Computed values

| Formula | Space group | System | Method | Remark | Result | experiment |
|---|---|---|---|---|---|---|
| ZrTiCo2 | P4/mmm | P4/mmm ordering, 67% unlike pairs | PET-OMat-S (machine-learned potential) | - | transverse sound velocity vt of the polycrystalline aggregate 2.661 km/s; elastic Debye temperature θD 361.6 K | - |
| LiAsF6 | R-3 | As-site Si | r²SCAN with HSE06 band edges | further charges may be stable | (-/0) level relative to the valence band maximum 4.14 eV; (-/0) level's depth below the conduction band minimum 4.23 eV | - |
| Rh2FeGa | P4/mmm | - | r2SCAN meta-GGA | - | maximum ρλ over the transport axes 31.4 ×10⁻¹⁶ Ω m² | - |
| HfTiNbN3 | I4mm | at 4.5 GPa | PBEsol+DMFT | - | largest long-lived d-shell local moment in the paramagnetic state 0.104 μ_B; max. d-shell μ_inst 1.601 μ_B; quasiparticle mass enhancement factor m*/mb 1.138 | - |
| Cs3VCl6 | P21/c | - | r²SCAN+U+rVV10 | - | hull distance 38 meV per atom; theoretical density 3.25 g/cm³ | - |
| SrLaRh4 | F-43m | - | r2SCAN meta-GGA | - | 4d-projected local density of states at the Fermi level per eV per strontium atom 0.15; 5d-projected local density of states at the Fermi level per eV per lanthanum atom 0.25; 4f-projected local density of states at the Fermi level per eV per lanthanum atom 0.045; 4d-projected local density of states at the Fermi level per eV per rhodium atom 0.91 | - |
| NdPS | Pnma | - | r2SCAN meta-GGA | - | bulk modulus K 80 GPa | - |
| In3Te | Imm2 | - | r²SCAN+rVV10 | - | D(EF) with spin-orbit interaction 0.31 per eV per atom | - |
| PbSnSSe | R-3m | (0001) in-plane biaxial strain of -3%, no out-of-plane cell relaxation | PET-MAD-S 1.6 (machine-learned potential) | - | strain-induced change in total energy 18.11 meV per atom; direction-averaged in-plane stress σip (positive for tension) -3.769 GPa | - |
| amorphous Si83Zn17 oxide | - | - | r²SCAN+rVV10 | a learned potential made the glass; the cells have voids; this method failed its lab check; its conductivities tend to be low | harmonic (Allen-Feldman) thermal conductivity at 600 K 0.981 W m-1 K-1 | - |
| PbInI3 | R-3 | - | r²SCAN+rVV10 | - | mean Pb Bader volume 27.0 Å³; mean In Bader volume 32.1 Å³; mean I Bader volume 52.7 Å³ | - |
| Sc2CrVO6 | R3 | - | r²SCAN+U | - | NN Cr–O separation 1.99 Å; NN V–O separation 1.99 Å; NN Sc–O separation 2.05 Å | - |
| Ta2NbMo3C3 | P3m1 | - | PET-OMat-S (machine-learned potential) | - | lowest Γ-point phonon frequency excluding acoustic modes (imaginary reported as negative) 50.42 1/cm | - |
| Ca3Y2UAs6 | C2/m | - | r²SCAN + spin-orbit coupling | - | magnitude of the valence-band spin splitting 0.00 meV; k-linear spin-splitting coefficient of the valence band 0.00 eV Å; conduction-band spin splitting 0.00 meV; CB spin-splitting coefficient α 0.00 eV Å | - |
| Ti3Cu2Zn | P4/mmm | - | r2SCAN meta-GGA | - | volume 14.7 Å^3/atom | - |
| Mn2FeRh3 | P4/mmm | - | r2SCAN meta-GGA | - | Mn 3d orbital occupancy per atom 5.5; normalized first moment of the occupied Mn 3d projected density of states about EF -2.52 eV; Fe 3d orbital occupancy per atom 6.4; normalized first moment of the occupied Fe 3d projected density of states about EF -3.82 eV; Rh 4d orbital occupancy per atom 8.4; normalized first moment of the occupied Rh 4d projected density of states about EF -2.58 eV | - |
| Sr-åkermanite (Sr2MgSi2O7) | P-421m | - | vdW-DF-cx | - | calculated band gap Eg 4.64 eV | optical gap = 7.29 eV (powder, 10 K, host exciton peak in synchrotron VUV excitation spectrum) |
| chalcopyrite-type ZnSnSb2(110) surface | - | top layer Sb, then ZnSn | r²SCAN+rVV10 | - | surface formation energy 0.66 J m⁻² | - |
| monolayer h-BN on Cd(10-10) | - | - | r²SCAN+rVV10 with HSE06 band edges | - | electron barrier height 2.652 eV; hole barrier height 2.969 eV | - |
| Cs2NiBrCl5 | I4mm | - | r2SCAN meta-GGA | - | length of lattice vector a 7.366 Å; c-axis lattice parameter 10.02 Å | - |
| cubic ZrRu(110)/orthorhombic Ag2GeO3(011) interface | - | - | r²SCAN+rVV10 | this method failed a lab check: work of separation | work of separation 3.04 J m⁻² | - |
| InGaN2 | I-42d | H interstitial, under the most favorable growth conditions for the defect | r²SCAN with HSE06 band edges | - | E_f(q = +1, EF = E_VBM) -0.13 eV; E_f(q = 0, EF = E_VBM) 1.35 eV | - |
| CsICl4 | C2/c | - | r²SCAN+rVV10 | - | hull distance 0.0 meV per atom; cohesive energy of the solid 2.35 eV/atom; theoretical density 3.40 g/cm³; energy of formation including the spin-orbit interaction -1.104 eV/atom | CsICl4 (phase not stated): density = 3.374 g/cm³ |
| YPd7Ge2 | I4/mmm | - | r2SCAN meta-GGA | - | unscreened Drude plasma energy 4.04 eV; minimum unscreened ħω_p over polarizations 3.88 eV; solar absorptivity of the opaque material 45 %; T_lum (film thickness 10 nm) 20 %; width of the hyperbolic frequency range 0.00 eV; average interband contribution to Im(ε) in the 800–2500 nm range 25 | - |
| SrMgPd2Ge2 | P-3m1 | - | r2SCAN meta-GGA | - | reflectance trough wavelength 430 nm; dip reflectivity R_dip 25 % | - |
| VH2P3O10 | P21/c | - | r²SCAN+U | - | shear modulus 26.2 GPa; Young's modulus 62.0 GPa; Poisson coefficient 0.18; theoretical density 2.72 g/cm³; bulk modulus B 30.5 GPa; universal anisotropy 0.91 | - |
| SbP3O9 | C2221 | - | r2SCAN meta-GGA | - | hull distance 9 meV per atom; cohesive energy of the solid 5.03 eV/atom; theoretical density 3.45 g/cm³; energy of formation including the spin-orbit interaction -2.086 eV/atom | - |
| Ir2AgCu4 | R3m | - | r2SCAN meta-GGA | - | heat of formation 0.11 eV/atom | - |
| AcTaO4 | Pca21 | - | r2SCAN meta-GGA | - | total magnetic moment per atom 0.00 μB per atom | - |
| HgCd7Te8 | F-43m | - | r²SCAN+rVV10 | - | Te 5p orbital occupancy per atom 5.1; centroid of the occupied Te 5p PDOS (E_VBM = 0) -2.05 eV | - |
| Rb2US4 | I4/mmm | - | r²SCAN + spin-orbit coupling | - | magnitude of the valence-band spin splitting 0.00 meV; k-linear spin-splitting coefficient of the valence band 0.00 eV Å; conduction-band spin splitting 0.00 meV; CB spin-splitting coefficient α 0.00 eV Å | - |
| Y2Fe3Si5 | P4/mnc | - | r2SCAN meta-GGA | - | relative change in magnetic moment per unit volumetric strain, (dM/M)/(dV/V) 6.11; bulk modulus B 138 GPa | - |